Crystal, Symmetry, System, Functional, Result, experimental value
Al3BN4, "Cm, #8", -, GW (G0W0@r2SCAN), calculated min. direct gap 5.96 eV; VBM quasiparticle weight Z 0.80; quasiparticle weight at the conduction band minimum 0.83, -
TaCu2LiO4, "C2/c, #15", -, HSE06, calculated min. direct gap 3.55 eV; calculated fundamental gap including spin–orbit effects 3.43 eV; density ρ 6.59 g/cm^3; E_compound − E_competing phases 31 meV per atom, -
Ag2WS4 (silver tungsten sulfide), "I-42m, #121", -, HSE06, calculated min. direct gap 2.49 eV; calculated fundamental gap including spin–orbit effects 2.07 eV; calculated direct band gap with SOC 2.42 eV, -
MoZnF6, "C2/m, #12", -, HSE06, calculated min. direct gap 2.30 eV, -
LaP5O14 (lanthanum pentaphosphate), "P21/c, #14", -, r2SCAN, calculated min. direct gap 6.04 eV, -
FeFrCl3, "C2/c, #15", -, HSE06, calculated min. direct gap 3.63 eV; calculated fundamental gap including spin–orbit effects 3.59 eV, -
K4Al3Si3O12Cl, P-43n, -, HSE06, calculated min. direct gap 6.30 eV, -
danburite (CaSi2B2O8), -, -, r2SCAN0, calculated min. direct gap 8.87 eV, -
Na6TeO6 (sodium orthotellurate), "R-3, #148", -, HSE06, calculated min. direct gap 3.82 eV; calculated fundamental gap including spin–orbit effects 3.69 eV; calculated direct band gap with SOC 3.82 eV, -
Al2SnCl8, C2/c, -, HSE06, calculated min. direct gap 5.04 eV; calculated fundamental gap including spin–orbit effects 4.87 eV; calculated direct band gap with SOC 4.92 eV, -
VLiCs2I6, "C2/m, #12", -, HSE06, calculated min. direct gap 1.85 eV; calculated fundamental gap including spin–orbit effects 1.77 eV, -
C10H10Cl2N2Si, "P-1, #2", -, HSE06, calculated min. direct gap 3.61 eV; calculated fundamental gap including spin–orbit effects 3.57 eV, -
Ca4SbBr5, "C2/m, #12", -, HSE06, calculated min. direct gap 2.06 eV, -
cristobalite-type boron phosphate, "I-4, #82", -, vdW-DF-cx, calculated min. direct gap 7.76 eV, -
C4H3BrN2O, "P21/c, #14", -, HSE06, calculated min. direct gap 3.39 eV; calculated fundamental gap including spin–orbit effects 3.39 eV, -
rhombohedral antimony(III) telluride, -, based on the r²SCAN-rVV10 crystal structure, r2SCAN0, calculated min. direct gap 1.00 eV, -
orthorhombic copper germanate, -, -, r2SCAN+rVV10, calculated min. direct gap 1.96 eV, "CuGeO3 (dehydrated dioptase type, R-3): band gap = 3.47 eV (powder, 300 K, UV-VIS reflectance)"
Tl4As2O7, "C2/c, #15", -, r2SCAN+rVV10, calculated min. direct gap 2.92 eV, -
Rb2PtS2, Cmc21, -, HSE06, calculated min. direct gap 2.89 eV; calculated fundamental gap including spin–orbit effects 2.40 eV; calculated direct band gap with SOC 2.84 eV, -
HfGaRbBr6, "P-31c, #163", -, HSE06, calculated min. direct gap 3.56 eV; calculated fundamental gap including spin–orbit effects 3.41 eV; calculated direct band gap with SOC 3.46 eV, -
inverse spinel nickel aluminum oxide, "Imma, #74", -, r2SCAN+U, calculated min. direct gap 4.04 eV, -
ScMg2Sr2LiN4, "P21, #4", -, HSE06, calculated min. direct gap 2.89 eV; calculated fundamental gap including spin–orbit effects 2.77 eV, -
KMoB2O6, "R-3, #148", -, HSE06, calculated min. direct gap 1.87 eV, -
Sc2Lu5Gd3H10O10, "P-4m2, #115", -, HSE06, calculated min. direct gap 4.27 eV; calculated fundamental gap including spin–orbit effects 3.90 eV; density ρ 7.71 g/cm^3; E_compound − E_competing phases 39 meV per atom, -